First-principles data

Task: estimate the a hydrogen-like model (on r²SCAN's band mass) result for a Zn interstitial in ZnMg5N4 [Pmmn] (remark: a hydrogen-like estimate).
Answer: defect's deepest level, from the nearer band edge 0.06 eV

Task: estimate the r²SCAN+U result for BaTmFe4O7 [P21].
Answer: energy of formation -2.26 eV/atom

Task: estimate the r²SCAN+U result for CsCoInF6 [Imma].
Answer: energy above hull 0.0 meV/atom and density 4.45 g/cm³

Task: estimate the r2SCAN result for SnGaInLa [Pmmm].
Answer: elastic constant (C11) 105 GPa, elastic constant (C12) 36.8 GPa, elastic constant (C13) 40.9 GPa, elastic constant (C22) 90.7 GPa, elastic constant (C23) 43.8 GPa and elastic constant (C33) 93.2 GPa

Task: estimate the r2SCAN result for the Si 2p level in hafnon (HfSiO4) (reference: silicon, in space group 227).
Answer: binding energy from the valence band top 99.19 eV, binding energy shift 0.40 eV, initial state part of the shift -1.63 eV and screening part of the shift 2.04 eV

Q: What does r²SCAN+rVV10 give for Pm2TeS2 [P-3m1] (remark: 4f levels left out)?
A: The energy above hull is 4 meV/atom, the density is 5.68 g/cm³ and the formation energy with spin-orbit coupling is -2.182 eV/atom.

Q: What does r2SCAN give for Hf2TiC2 [C2/m]?
A: The reflectance (450 nm) is 40 %, the reflectance (550 nm) is 40 %, the reflectance (633 nm) is 43 % and the reflectance (650 nm) is 44 %.

Task: estimate the r²SCAN+rVV10 shifted to the HSE06 gap result for HgRb2Se2 [Ibam].
Answer: theoretical onset above band gap 0.03 eV, onset of direct absorption at 10 per μm 2.95 eV, direct absorption at 589 nm 0.00 per μm and efficiency of an ideal solar cell 0.5 μm thick by direct absorption 16.8 %

Task: estimate the r²SCAN+U result for Mn2CaBaO5 [P4/mmm].
Answer: electron density of states mass 2.5 m_e, effective density of conduction states at 300 K 9.7e+19 per cm³, distance to the next conduction band of its spin 0.01 eV, hole mass 3.3 m_e, hole density of states mass 6.7 m_e and effective density of valence states at 300 K 4.4e+20 per cm³

Q: What does vdW-DF give for NbVN2 [Fdd2]?
A: The volume is 10.2 Å³/atom.

Task: estimate the r2SCAN result for a-Hf58Cu42 (remark: a learned potential made the glass).
Answer: Kubo-Greenwood resistivity at 300 K 187 μΩ cm

Task: estimate the r²SCAN+rVV10 shifted to the HSE06 gap result for HfS3 [P21/m].
Answer: theoretical onset above band gap 0.41 eV, onset of direct absorption at 10 per μm 2.80 eV, direct absorption at 589 nm 0.030 per μm and efficiency of an ideal solar cell 0.5 μm thick by direct absorption 12.6 %

Task: estimate the r2SCAN result for Co4Mo [C2/m] (remark: doubtful: the result may have an error that comes from the set-up or the analysis).
Answer: bulk modulus 168 GPa

Task: estimate the HSE06 result for C7H2NBr2Cl [P21/m].
Answer: theoretical least direct gap 4.08 eV and theoretical band gap with spin-orbit coupling 4.01 eV

Q: What does DD-RSH-CAM give for a substitutional N impurity at the O site in AlScTeO6 [P-31c]?
A: The transition level above valence band (+3/+2) is 1.84 eV, the transition level below conduction band (+3/+2) is 5.31 eV, the transition level above valence band (0/-1) is 4.22 eV and the transition level below conduction band (0/-1) is 2.94 eV.

Q: What does r²SCAN+rVV10 give for SnTlPS4 [Pna21]?
A: The field gradient Vzz (Tl) is 6.89 ×10²¹ V/m², the field gradient's asymmetry (Tl) is 0.69, the field gradient Vzz (Sn) is -7.15 ×10²¹ V/m², the field gradient's asymmetry (Sn) is 0.30, the field gradient Vzz (P) is 1.04 ×10²¹ V/m² and the field gradient's asymmetry (P) is 0.78.

Task: estimate the r2SCAN result for Sc2MoGa [Fm-3m].
Answer: density 5.80 g/cm³, energy above competing phases 223 meV/atom, cohesive energy 4.32 eV/atom and states at Fermi level 0.65 per eV per atom

Task: estimate the r2SCAN result for Pu2ThCa3N6 [C2/m].
Answer: energy above hull 13 meV/atom, cohesive energy 5.45 eV/atom, density 8.14 g/cm³ and formation energy with spin-orbit coupling -1.528 eV/atom

Q: What does r2SCAN give for Al2CrMoB2 [Amm2]?
A: The permittivity at 633 nm (ε1) is 18 and the permittivity at 633 nm (ε2) is 21.

Task: estimate the r2SCAN result for ZnCuY [P-6m2].
Answer: shear modulus 25.8 GPa, Young's modulus 69.9 GPa, Poisson ratio 0.36, density 6.28 g/cm³, hydrostatic bulk modulus 77.3 GPa and universal anisotropy index 0.16

Q: What does strained cells' stresses (r²SCAN+rVV10) give for Bi2CaO4 [C2/m]?
A: The longitudinal modulus, as AMSET was given it is 99 GPa.

Q: What does r2SCAN give for ZrNb4Mo [C2/m]?
A: The volume is 18.3 Å³/atom.

Task: estimate the PBEsol, with independent particles result for Mo4Sc3 [I4/mmm] (gap: HSE06, wavelength: 365, period: 100, width: 30, height: 150).
Answer: film's refractive index n at 365 nm 3.00 and film's extinction coefficient k at 365 nm 3.39

Task: estimate the HSE06 result for WTe2 [R-3m].
Answer: theoretical least direct gap 1.41 eV

Task: estimate the r²SCAN with HSE06 band edges result for Cl in an interstitial position in A-type La2O3.
Answer: unpaired electrons (charge +2) 1, unpaired electrons (charge 0) 1 and unpaired electrons (charge -1) 0.00

Task: estimate the r2SCAN result for PdNb8Si2Sb4 [I-42m].
Answer: elastic constant (C11) 255 GPa, elastic constant (C12) 111 GPa, elastic constant (C13) 98.0 GPa, elastic constant (C33) 312 GPa, elastic constant (C44) 71.3 GPa and elastic constant (C66) 82.4 GPa

Task: estimate the r2SCAN result for Cd4OS3 [Pmn21].
Answer: rms displacement at 298 K (S, a) 0.118 Å, rms displacement at 298 K (S, b) 0.119 Å and rms displacement at 298 K (S, c) 0.124 Å

Task: estimate the r²SCAN-L result for CdSiO3 [R-3].
Answer: volume 10.5 Å³/atom
As measured, CdSiO3 (P21/c) has a volume of 12.62 Å³/atom (293 K, diffraction).

Task: estimate the r2SCAN result for InPt5Sc4 [P4/mmm].
Answer: permittivity at 633 nm (ε1) -6.7 and permittivity at 633 nm (ε2) 10

Q: What does r²SCAN+rVV10 give for BI3 [P63/m]?
A: The energy of formation is -0.07 eV/atom.
In the lab, BI3 (P63/m) shows a formation enthalpy of -37 kJ/mol.

Q: What does r2SCAN give for BaZn2Ge2 [P4/nmm]?
A: The resistivity times mean free path along worst axis is 65.5 ×10⁻¹⁶ Ω m².

Task: estimate the HSE12s result for Nb2TiN [P4/nmm].
Answer: lowest optical phonon at the zone centre (negative if imaginary) 76.93 cm⁻¹